Computed values

chromium fluoride CrF6 [R-3] by r²SCAN+rVV10 → volume 12.0 Å³/atom
BiSeI [P3m1] by HSE06+D3 → volume 32.4 Å³/atom; vs experiment: BiSeI (Pnma): volume 32.34 Å³/atom (293 K, diffraction)
AgC2O2 [C2/m] by r²SCAN+rVV10 → volume 12.1 Å³/atom
potassium rhodium oxide KRhO2 [R-3m] by DFT-PBEsol → volume 12.3 Å³/atom
B2NP [P-4m2], +3% uniaxial strain along [001] by optB88-vdW → volume 9.1 Å³/atom
cesium cadmium fluoride Cs2CdF4 [I4/mmm] by DFT (r2SCAN) → volume 21.1 Å³/atom
AlBN2 [R3m] by DFT (r2SCAN) → volume 8.2 Å³/atom
nickel cobalt oxide Ni3CoO4 [R-3m] by DFT (r2SCAN) → volume 9.1 Å³/atom